Simulation summary

At the DFT (PBEsol) level, SrGaGeH [P3m1] shows a G$_{H}$ of 42.48 GPa, a Young's modulus (Voigt–Reuss–Hill average) of 100.3 GPa, a single-crystal elastic constant C11 of 141.7 GPa, a single-crystal elastic constant C12 of 32.91 GPa, a single-crystal elastic constant C13 of 22.49 GPa and a single-crystal elastic constant C33 of 65.80 GPa.
According to PET-OMAD-S (machine-learned potential), TiAu$_{2}$Al [Fm$\bar{3}$m, No. 225] has a G$_{H}$ of 27.92 GPa, a Young's modulus (Voigt–Reuss–Hill average) of 78.64 GPa, a single-crystal elastic constant C11 of 154.6 GPa, a single-crystal elastic constant C12 of 137.2 GPa, a single-crystal elastic constant C44 of 57.64 GPa and a ν$_{VRH}$ of 0.408.
According to PET-OMAD-S (machine-learned potential), RuOsAl$_{2}$ [P4/mmm, No. 123] has a G$_{H}$ of 104.6 GPa, a Young's modulus (Voigt–Reuss–Hill average) of 270.9 GPa, a maximum phonon frequency at Γ (simulation cell) of 369.0 cm-1, a ΔH$_{mix}$ relative to OsAl (Pm$\bar{3}$m) and RuAl (Pm$\bar{3}$m) of 1.255 meV/atom, a ν$_{VRH}$ of 0.295 and a longitudinal acoustic velocity (polycrystalline average) of 5.775 km/s.
At the PET-OMAD-S (machine-learned potential) level, geikielite (magnesium titanate) (at 2.5 GPa) shows a G$_{H}$ of 89.98 GPa, a Young's modulus (Voigt–Reuss–Hill average) of 231.3 GPa, a single-crystal elastic constant C11 of 335.2 GPa, a single-crystal elastic constant C12 of 151.8 GPa, a single-crystal elastic constant C13 of 100.9 GPa and a single-crystal elastic constant C33 of 263.9 GPa.
At the MACE-MPA-0 (machine-learned potential) level, Zn$_{2}$GaAl$_{3}$O$_{8}$ [R$\bar{3}$m, No. 166] shows a G$_{H}$ of 90.41 GPa, a Young's modulus (Voigt–Reuss–Hill average) of 233.1 GPa, a single-crystal elastic constant C11 of 325.5 GPa, a single-crystal elastic constant C12 of 121.3 GPa, a single-crystal elastic constant C13 of 102.7 GPa and a single-crystal elastic constant C33 of 353.4 GPa.
According to DFT (PBEsol), rock-salt cesium fluoride has a G$_{H}$ of 10.95 GPa, a Young's modulus (Voigt–Reuss–Hill average) of 28.82 GPa, a single-crystal elastic constant C11 of 50.46 GPa, a single-crystal elastic constant C12 of 13.89 GPa and a single-crystal elastic constant C44 of 7.67 GPa. In the lab, it shows a shear modulus of 9.61 GPa (NaCl structure, polycrystal, 298 K, Voigt-Reuss-Hill average of single-crystal constants, from single-crystal elastic constants), a Young's modulus of 25.41 GPa (NaCl structure, polycrystal, 298 K, Voigt-Reuss-Hill average of single-crystal constants, from single-crystal elastic constants), a C11 of 44.06 GPa (NaCl structure, single crystal, 298 K, adiabatic, ultrasonic), a C12 of 13.8 GPa (NaCl structure) and a C44 of 7.03 GPa (NaCl structure).
According to DFT (PBEsol), akimotoite (magnesium metasilicate) [R$\bar{3}$, No. 148] (at 12 GPa) has a G$_{H}$ of 144.3 GPa, a Young's modulus (Voigt–Reuss–Hill average) of 364.2 GPa, a single-crystal elastic constant C11 of 505.6 GPa, a single-crystal elastic constant C12 of 186.4 GPa and a single-crystal elastic constant C13 of 127.5 GPa. In experiments on MgSiO3 (R-3) at ambient pressure, the shear modulus is 132 GPa (single crystal, Brillouin spectroscopy at room conditions) and the C13 is 78 GPa (single crystal, Brillouin spectroscopy at room conditions). In experiments on MgSiO3 (ilmenite structure, R-3) at ambient pressure, the C11 is 472 GPa (298 K) and the C12 is 168 GPa (298 K). In experiments on MgSiO3 (phase not stated) at ambient pressure, the Young's modulus is 90 GPa (ceramic).
At the DFT (PBEsol) level, Cs$_{2}$SnBr$_{4}$Cl$_{2}$ [I4/mmm, No. 139] shows a G$_{H}$ of 6.28 GPa, a Young's modulus (Voigt–Reuss–Hill average) of 15.85 GPa, a maximum phonon frequency at Γ (simulation cell) of 279.7 cm-1, a ΔH$_{mix}$ relative to Cs$_{2}$SnCl$_{6}$ (Fm$\bar{3}$m) and Cs$_{2}$SnBr$_{6}$ (Fm$\bar{3}$m) of 3.749 meV/atom, a ν$_{VRH}$ of 0.262 and a longitudinal acoustic velocity (polycrystalline average) of 2.146 km/s.